Formula & Symmetry & Case & measured & Functional & Remark & Result \\
\hline
palladium telluride PdTe4 & Pmna, No. 53 & - & - & hybrid DFT (HSE06) & - & theoretical electronic band gap Eg with SOC included 0.00 eV \\
lithium yttrium uranium sulfide LiYUS4 & Imma, No. 74 & - & - & r2SCAN+rVV10 & - & saturation magnetization 0.13 T; P(EF) 100 % \\
Li-doped SiO2 glass (21 cation % Li) & - & - & - & r2SCAN+rVV10 & a learned potential made the glass; this method failed its lab check; its conductivities tend to be low & κAF at 100 K 0.457 W/(m K); κAF at 150 K 0.648 W/(m K); κAF at 200 K 0.784 W/(m K); κAF at 250 K 0.882 W/(m K); κAF at 400 K 1.06 W/(m K); κAF at 500 K 1.12 W/(m K) \\
yttrium rhodium iridium phosphide Y2RhIr3P4 & P-4m2, No. 115 & - & - & DFT (r2SCAN) & - & volume per atom 16.1 Å^3/atom \\
titanium tungsten oxide Ti2WO6 & C2/m, No. 12 & - & - & r2SCAN+U and HSE06 & - & ωLO,max 709 cm⁻¹ \\
ordered Mg0.25Cd0.5Zn0.25Te & I-4, No. 82 & gap: G0W0, wavelength: 248, period: 100, width: 30, height: 150 & - & Meep, on r2SCAN with the gap of G0W0@r2SCAN & - & polarization extinction ratio (PER) of the wire grid at 248 nm 40.7 dB; wire-grid transmittance T at λ = 248 nm 35 % \\
cesium cerium protactinium selenide Cs3CePa3Se8 & R-3m, No. 166 & - & - & r2SCAN+rVV10 & - & on-site magnetic moment m_Ce 1.06 μB; on-site magnetic moment m_Pa 1.26 μB \\
ordered InP0.25As0.5Sb0.25 & P-4m2, No. 115 & - & - & PET-OMAD-S (machine-learned potential) & - & lowest Γ-point phonon frequency excluding acoustic modes (imaginary reported as negative) 39.01 cm⁻¹ \\
CuTi4Se8 & F-43m & - & - & DFT (r2SCAN) & - & T_ord (mean field) 41 K; θCW 41 K; bandwidth of the spin-wave dispersion 205 meV \\
Mg4 Se5 Te1 Zn2 & P3m1, No. 156 & - & - & DFT (r2SCAN) & - & ΔEf -1.16 eV per atom \\
CoCuPtAl2 intermetallic & Pmm2, No. 25 & (1,1) superlattice & - & DFT (r2SCAN) & - & D(E) averaged from about 0.4 eV below to about 0.4 eV above EF 0.484 states/eV per atom \\
lanthanum manganese antimonide LaMn2Sb2 & P-3m1, No. 164 & - & - & DFT (PBEsol) & - & ⟨dNN⟩ 2.721 Å; cell length a 4.428 Å \\
ZnGa4As4S & R3m & - & - & DFT (r2SCAN) & signs depend on the cell's orientation & d15 -2.1 pC/N; d22 -1.4 pC/N; d31 -1.0 pC/N; d33 1.6 pC/N \\
tantalum niobium antimonide Ta2NbSb & P42/mmc, No. 131 & - & - & DFT (r2SCAN) & - & ⟨V_Bader⟩(Ta) 17.3 Å3; ⟨V_Bader⟩(Nb) 16.2 Å3; ⟨V_Bader⟩(Sb) 22.5 Å3 \\
ordered Ba0.5Sr0.5SeO3 & R-3, No. 148 & - & - & DFT (r2SCAN) & - & lowest Γ-point phonon frequency excluding acoustic modes (imaginary reported as negative) 71.09 cm⁻¹; relative permittivity εr (electronic contribution, averaged over directions) 3.015; n∞ (orientational average) 1.736; ne − no -0.135 \\
A-type La2O3 & - & Al-for-La substitution adjacent to a missing La atom & - & hybrid DFT (HSE06) & Al_La–v_La can rearrange into a lower defect & magnetic moment (q = -3) 0 μB \\
Ga4NP2As & I-42m & +1.8% shear strain between [110] and [001] & - & GFN1-xTB (tight binding) & - & lowest Γ-point phonon frequency excluding acoustic modes (imaginary reported as negative) 86.51 cm⁻¹ \\
Ni2Pd6Te & I4/mmm & double counting: fixed, bands: pbesol, kelvin: 600 & - & PBEsol+DMFT at 600 K with a fixed double counting & - & magnetic-ion contribution to the states at the poorer edge of the DMFT gap (0 if there is no gap or a wide band sets it) 0.00 % \\
rubidium lithium molybdenum chloride RbLiMoCl6 & C2, No. 5 & - & - & r2SCAN+U+rVV10 & - & net magnetization 0.22 μ_B/atom \\
monoclinic HfO2 & P21/c & Al on Hf's site next to interstitial Li & - & PBE0 & some electrons of Al_Hf–Li_i(-1) may be the host's own & (0/-1) CTL above the VBM 6.07 eV \\
Nb2VMn3 intermetallic & P4/mmm, No. 123 & ε_biax = +1% in the (110) plane & - & r2SCAN+rVV10 & - & D(E) averaged from about 0.2 eV below to about 0.2 eV above EF 0.293 states/eV per atom; ΔE vs. the undeformed cell 3.263 meV per atom; mean biaxial stress (tension positive) 3.859 GPa \\
delafossite CuFeO2 & - & - & saturation moment per atom = 1.25 μB (delafossite, rhombohedral, powder, in a saturating field, 8 K, pulsed-field magnetization) & r2SCAN+U & - & saturation magnetization 0.00 T; ferromagnetic stabilization energy relative to the lowest competing magnetic order -10 meV per magnetic atom \\
C4H3N3O4Zn & Pca21, No. 29 & - & - & r2SCAN+rVV10 & - & Pugh ratio (K/G) 3.69; longitudinal speed of sound 3.53 km s⁻¹; sound velocity vT (shear mode) 1.58 km s⁻¹; vm 1.78 km s⁻¹; θ_Debye 236 K; κL,min 0.74 W/(m K) \\
silver chromium selenide AgCrSe2 & R3m, No. 160 & - & - & r2SCAN shifted to the HSE06 gap & - & refractive index n (λ → ∞) 3.44; ε∞ 11.8; real part of the complex refractive index at 589 nm 3.84; long-wavelength Δn 0.090; double refraction for 589 nm light 0.189; photon energy at which the direct absorption coefficient reaches 1 μm⁻¹ 1.46 eV \\